{"formula": "C26H20CoN10S2", "sg": "C2/m", "xc": "r2SCAN+rVV10", "hole mass along the a-axis [mₑ]": 18}
{"formula": "K3Na5Cl8", "sg": "R-3m", "xc": "r2SCAN+SOC", "valence-band spin splitting [meV]": 0.00, "valence-band linear Rashba/Dresselhaus spin-splitting coefficient [eV Å]": 0.00, "magnitude of the conduction-band spin splitting [meV]": 0.00, "spin-splitting coefficient α for conduction electrons [eV Å]": 0.00}
{"formula": "LaPd3 (111)/InGaO3 (0001)", "xc": "r2SCAN+rVV10 with HSE06 band edges", "remark": "this method failed a lab check: a barrier's change between two metals on one substrate", "ΦBn [eV]": -0.05, "ΦBp [eV]": 3.35}
{"formula": "zinc-blende SiGe", "sg": "F-43m", "case": "interstitial H next to interstitial O, an ordered alloy", "xc": "HSE06", "remark": "shallow levels aren't counted", "highest thermodynamically stable charge state [e]": 1, "minimum stable defect charge q [e]": -1}
{"formula": "MgZn2Be2Te5", "sg": "I-4m2", "xc": "SCAN", "crystal density [g/cm^3]": 5.03}
{"formula": "LaMnAgGe2", "sg": "I-4m2", "xc": "r²SCAN", "unscreened Drude ħω_p [eV]": 3.40, "smallest eigenvalue of the unscreened plasma frequency tensor [eV]": 3.34, "lowest volume plasmon energy Ep [eV]": 13.94, "threshold photon energy ħω_ib for interband absorption [eV]": 0.31, "opaque-surface solar absorptance α_sol [%]": 50, "visible light transmittance of a 10 nm film [%]": 25}
{"formula": "B11 TiCu", "case": "under biaxial strain of +2.4% in the (100) plane", "xc": "HSE06", "mean atomic volume [Å³/atom]": 15, "lab value": "unstrained TiCu (P4/nmm): volume 14.22 Å³/atom (diffraction)"}
{"formula": "CaMn2O4 marokite", "xc": "r2SCAN+U", "formation energy [eV/atom]": -2.5}
{"formula": "Cs5Br2Cl3", "sg": "C2/m", "xc": "r2SCAN+rVV10", "electron effective mass along b [mₑ]": 0.40, "electron effective mass at 9° from the normal to the ab plane [mₑ]": 0.43, "electron effective mass me* at 9° from a [mₑ]": 0.47}
{"formula": "Pd2VAl", "sg": "P4/mmm", "xc": "r²SCAN", "maximum sphere-projected spin moment [μ_B]": 1.95}
{"formula": "arsenolamprite (As)", "xc": "r2SCAN+rVV10", "interband part of Im ε(ω) at a photon energy of 0.5 eV": 1.4, "interband part of Im ε(ω) at a photon energy of 0.75 eV": 1.1, "interband part of Im ε(ω) at a photon energy of 1 eV": 1.2, "interband part of Im ε(ω) at a photon energy of 1.25 eV": 4.5, "interband part of Im ε(ω) at a photon energy of 1.5 eV": 4.3, "interband part of Im ε(ω) at a photon energy of 2 eV": 6.8}
{"formula": "Cs2Ga2P2S9", "sg": "Pmn2_1", "xc": "r2SCAN+rVV10", "P–S nearest-neighbor distance [angstrom]": 1.96, "Ga–S nearest-neighbor distance [angstrom]": 2.22, "Cs–S nearest-neighbor distance [angstrom]": 3.51}
{"formula": "RbPaI6", "sg": "C2/m", "xc": "r2SCAN+rVV10", "average Bader volume per Rb atom [Å³]": 33.1, "average Bader volume per Pa atom [Å³]": 20.7, "average Bader volume per I atom [Å³]": 53.2}
{"formula": "GaV4O10", "sg": "C2/m", "case": "double counting: following, bands: r2scan, kelvin: 600", "xc": "r2SCAN+DMFT at 600 K, paramagnetic", "theoretical paramagnetic-phase band gap from dynamical mean-field theory [eV]": 0.0, "m*/m_band (DMFT)": 1.41, "Sommerfeld coefficient γ per formula unit from DMFT [mJ/(mol K²)]": 16.4, "DMFT long-time local moment along one axis in the paramagnetic state, maximum over sites [μ_B]": 0.31, "largest unscreened (instantaneous) local moment along one axis within DMFT [μ_B]": 1.50}
{"formula": "Si7C", "sg": "Pmm2", "xc": "r²SCAN", "remark": "without LO-TO splitting", "maximum zone-center phonon frequency (no LO-TO splitting) [cm-1]": 701}
{"formula": "Pbam Y4C5(110) on I4/mmm CaO2(001)", "xc": "r2SCAN+rVV10 with HSE06 band edges", "remark": "this method failed a lab check: a barrier's change between two metals on one substrate", "ΦBn [eV]": 3.06, "ΦBp [eV]": 2.05}